Simulation summary

Within DFT-r2SCAN, CdNaAs in Pnma, orthorhombic is found to have an elastic constant (C44) of 24.5 GPa, an elastic constant (C55) of 25.0 GPa and an elastic constant (C66) of 13.9 GPa. In experiments on Li3TaO4 (C2/c), the smallest direct gap is 4.85 eV (diffuse reflectance). Within DFT-HSE06, β-lithium orthotantalate in C2/c, monoclinic is found to have a theoretical least direct gap of 6.32 eV, a theoretical band gap with spin-orbit coupling of 6.21 eV and a theoretical least direct gap with spin-orbit coupling of 6.28 eV.